{"formula": "Cu7InO4", "sg": "C2/m", "xc": "DFT-PBEsol", "G_VRH [GPa]": 7.10, "Young's modulus E in the Hill approximation [GPa]": 20.76, "Poisson's ratio (Voigt–Reuss–Hill average)": 0.462, "aggregate compressional wave velocity VP [km/s]": 4.001, "polycrystalline transverse sound velocity [km/s]": 1.069}
{"formula": "α-tin", "measured": "C11 69 GPa (inelastic neutron scattering), C12 33 GPa (inelastic neutron scattering data), C44 32 GPa (inelastic neutron scattering data); Sn (I41/amd): Young's modulus 55 GPa (polycrystal, rolled), Poisson's ratio 0.33 (293 K, annealed); Sn (β (tetragonal), I41/amd): shear modulus 20.6 GPa", "xc": "DFT-PBEsol", "G_VRH [GPa]": 22.06, "Young's modulus E in the Hill approximation [GPa]": 56.31, "single-crystal elastic constant C11 [GPa]": 62.39, "single-crystal elastic constant C12 [GPa]": 31.73, "single-crystal elastic constant C44 [GPa]": 28.15, "Poisson's ratio (Voigt–Reuss–Hill average)": 0.276}
{"formula": "Co3IrW2", "sg": "R-3m", "xc": "PET-OMat-S (machine-learned potential)", "G_VRH [GPa]": 120.6, "Young's modulus E in the Hill approximation [GPa]": 312.3, "highest Gamma-point phonon wavenumber of the calculated cell [cm⁻¹]": 382.9, "Poisson's ratio (Voigt–Reuss–Hill average)": 0.295, "aggregate compressional wave velocity VP [km/s]": 5.128, "polycrystalline transverse sound velocity [km/s]": 2.764}
{"formula": "ordered Na1.5Li1.5Sb", "sg": "P-6m2", "xc": "PET-OMAD-S (machine-learned potential)", "G_VRH [GPa]": 12.13, "Young's modulus E in the Hill approximation [GPa]": 30.65, "highest Gamma-point phonon wavenumber of the calculated cell [cm⁻¹]": 310.4, "Poisson's ratio (Voigt–Reuss–Hill average)": 0.263, "aggregate compressional wave velocity VP [km/s]": 3.648, "polycrystalline transverse sound velocity [km/s]": 2.068}
{"formula": "C5Hf2Ta3", "sg": "C2/m", "xc": "SevenNet-0 (machine-learned potential)", "G_VRH [GPa]": 134.7, "Young's modulus E in the Hill approximation [GPa]": 351.8, "Poisson's ratio (Voigt–Reuss–Hill average)": 0.306, "aggregate compressional wave velocity VP [km/s]": 5.943, "polycrystalline transverse sound velocity [km/s]": 3.140, "θD from elastic constants [K]": 460.8}
{"formula": "ordered Hf0.25Zr0.75N", "sg": "P-6m2", "xc": "PET-MAD-S 1.6 (machine-learned potential)", "G_VRH [GPa]": 169.6, "Young's modulus E in the Hill approximation [GPa]": 410.2, "single-crystal elastic constant C11 [GPa]": 473.4, "single-crystal elastic constant C12 [GPa]": 102.7, "single-crystal elastic constant C13 [GPa]": 111.0, "single-crystal elastic constant C33 [GPa]": 523.2}
{"formula": "Ba2ZrTe4", "sg": "I4/mmm", "xc": "PET-OMat-S (machine-learned potential)", "G_VRH [GPa]": 12.66, "Young's modulus E in the Hill approximation [GPa]": 33.97, "single-crystal elastic constant C11 [GPa]": 65.31, "single-crystal elastic constant C12 [GPa]": 16.25, "single-crystal elastic constant C13 [GPa]": 23.26, "single-crystal elastic constant C33 [GPa]": 65.02}
{"formula": "antifluorite rubidium selenide", "sg": "Fm-3m", "xc": "DFT-PBEsol", "G_VRH [GPa]": 7.06, "Young's modulus E in the Hill approximation [GPa]": 18.40, "single-crystal elastic constant C11 [GPa]": 26.92, "single-crystal elastic constant C12 [GPa]": 9.96, "single-crystal elastic constant C44 [GPa]": 6.24}